Calculated properties

r²SCAN+rVV10 run on C11H13N5O6 in P-1 finished: calculated bandgap = 2.35 eV
HSE run on Sr8Zn4Ta3SbO20F4 in P-1 finished: calculated bandgap = 4.88 eV
HSE run on Sr2Ca6Mn8O21 in P1 finished: calculated bandgap = 0.00 eV
HSE run on GeVO4 in Cmmm finished: calculated bandgap = 2.97 eV
r²SCAN run on Ni5GeB in P4/mmm finished: calculated bandgap = 0.00 eV
GGA-PBEsol run on ZrMoN2 in Pmmn finished: calculated bandgap = 0.00 eV
HSE run on 2H-gallium(III) phosphide finished: calculated bandgap = 2.18 eV; vs measured: GaP (P63mc): band gap = 2.19 eV (nanostructure, film, 10 K, photoluminescence excitation)
r²SCAN run on CoAu3Sn6 in P21/c finished: calculated bandgap = 0.00 eV
HSE run on Cs2CdNiF6 in Fm-3m finished: calculated bandgap = 5.63 eV
LDA run on Nb4Te7S in P3m1 finished: calculated bandgap = 0.00 eV
vdW-DF2 run on Ba5P4 in Cmce, (001)-plane biaxial strain: +3%, cell clamped out of plane finished: calculated bandgap = 0.88 eV
r²SCAN run on Ti2Ir in Fd-3m, +1.2% (111) biaxial strain finished: calculated bandgap = 0.00 eV
r²SCAN+rVV10 run on RbThSe2Cl in P21/m finished: calculated bandgap = 2.83 eV
HSE run on K2NbI2Br4 in C2/m finished: calculated bandgap = 1.53 eV
r²SCAN run on NaLiCuH3 in P21/m finished: calculated bandgap = 2.35 eV
r²SCAN run on Rb2AgTaS4(010) in Fddd, d_slab = 16.9 Å finished: calculated bandgap = 2.16 eV